{"formula": "Ca2 Fe2 Ir1 O8", "sg": "C2", "xc": "r²SCAN", "D_calc [g/cm³]": 5.27, "signed distance to the hull of all other phases (positive above) [meV atom⁻¹]": 40, "atomisation energy per atom [eV/atom]": 5.26}
{"formula": "Ca6 O8 Pt1", "sg": "Fm-3m", "case": "without spin polarization", "xc": "r²SCAN+rVV10", "theoretical E_g^dir [eV]": 2.22}
{"formula": "WS2–MoS2 alloy (20% MoS2) doped with Nb to 10^20.6 cm⁻³ and grown at 1000 °C at anion share 0.3", "xc": "Our DFT code (r²SCAN)", "log₁₀(p/cm⁻³)": 20.60, "supersaturation of the dopant [eV]": 0.0774}
{"formula": "sodium-doped SnSe with a dopant concentration of 10^19.7 cm⁻³, grown at 440 °C and anion share 1", "xc": "VASP (PBEsol with hybrid band edges)", "log₁₀(p/cm⁻³)": 19.70, "log10 of the compensating charge density in cm⁻³": 14.96, "supersaturation of the dopant [eV]": -0.0666}
{"formula": "Cl8 Cr1 Mo1 Tl4", "sg": "P4mm", "xc": "r²SCAN+U+rVV10", "D_calc [g/cm³]": 5.19, "signed distance to the hull of all other phases (positive above) [meV atom⁻¹]": 104}
{"formula": "Al1 C4 Mg1 Sc2", "sg": "Immm", "xc": "r²SCAN", "D_calc [g/cm³]": 3.43, "atomisation energy per atom [eV/atom]": 5.69, "density of states at the Fermi level [per eV per atom]": 0.22}
{"formula": "Ba1 Ra2 S5 Ti1", "sg": "Fmmm", "xc": "r²SCAN+rVV10", "net spin moment [μB per atom]": 0.00}
{"formula": "beryllium metaphosphate (BeP2O6)", "sg": "C222_1", "xc": "r²SCAN+rVV10", "formation energy from the elements [eV/atom]": -2.52}
{"formula": "Cs1 F1 O3 W1", "sg": "Cm", "xc": "PBE0", "theoretical E_gap [eV]": 4.07}
{"formula": "C1 N2 V1 Zr2", "sg": "I4mm", "xc": "MACE-MPA-0 (machine-learned potential)", "Voigt–Reuss–Hill shear modulus [GPa]": 133.7, "VRH Young's modulus [GPa]": 336.7, "C11 [GPa]": 415.5, "C12 [GPa]": 148.2, "C13 [GPa]": 125.4, "C33 [GPa]": 471.7}
{"formula": "Ti4CNH2", "sg": "R-3m", "xc": "r²SCAN", "resistivity ρ at 300 K [μΩ·cm]": 42.8}
{"formula": "MgZnO2", "sg": "R3m", "xc": "GGA-PBEsol", "static relative permittivity": 7.6}
{"formula": "SrYbNi2N2", "sg": "P-4m2", "xc": "r²SCAN", "D_calc [g/cm³]": 7.35, "signed distance to the hull of all other phases (positive above) [meV atom⁻¹]": 21, "atomisation energy per atom [eV/atom]": 4.60, "density of states at the Fermi level [per eV per atom]": 0.81}
{"formula": "Na2HgO2", "sg": "I4/mmm", "case": "at 2.5 GPa", "xc": "rev-vdW-DF2", "V/N [Å^3/atom]": 14.8, "measured": "Na2HgO2 (I4/mmm) at ambient pressure: volume = 15.49 Å³/atom (diffraction)"}
{"formula": "Al1 C2 Na1 O6", "sg": "P-31c", "xc": "r²SCAN", "shear modulus [GPa]": 48, "elastic modulus [GPa]": 119}
{"formula": "Sc3HgN", "sg": "Pm-3m", "xc": "GGA-PBE", "formation energy from the elements [eV/atom]": -1.09}
{"formula": "Mn2 Sc1", "sg": "Cmcm", "xc": "r²SCAN", "net spin moment [μB per atom]": 0.02}
{"formula": "Be1 S2 Zn1", "sg": "P-4m2", "case": "under uniaxial strain of -3.6% in the [001] direction", "xc": "GGA-PBEsol", "C13 [GPa]": 75.13, "C33 [GPa]": 126.2, "C44 [GPa]": 62.13, "energy relative to the unstrained structure [meV atom⁻¹]": 5.844, "uniaxial stress (+ tensile, − compressive) [GPa]": -2.883, "polycrystalline Poisson's ratio ν (Hill average)": 0.285}
{"formula": "TaMoO4", "sg": "I41md", "xc": "HSE06", "net spin moment [μB per atom]": 0.00}
{"formula": "S1 Se1 Sn2", "sg": "Pmn2_1", "xc": "rVV10", "m_h* (harmonic average over directions) [m_e]": 0.297}
{"formula": "CaP4O11", "sg": "P21/c", "xc": "r²SCAN+rVV10", "net spin moment [μB per atom]": 0.00}
{"formula": "Br5 K1 Li4", "sg": "Cc", "xc": "r²SCAN", "theoretical E_g^dir [eV]": 5.06}
{"formula": "cesium platinide (Cs2Pt)", "sg": "P6_3/mmc", "xc": "r²SCAN", "D_calc [g/cm³]": 6.71, "atomisation energy per atom [eV/atom]": 2.43}
{"formula": "La1 Na1 O6 Tc2", "sg": "Pmc2_1", "xc": "r²SCAN", "D_calc [g/cm³]": 6.27, "signed distance to the hull of all other phases (positive above) [meV atom⁻¹]": -34, "atomisation energy per atom [eV/atom]": 5.76}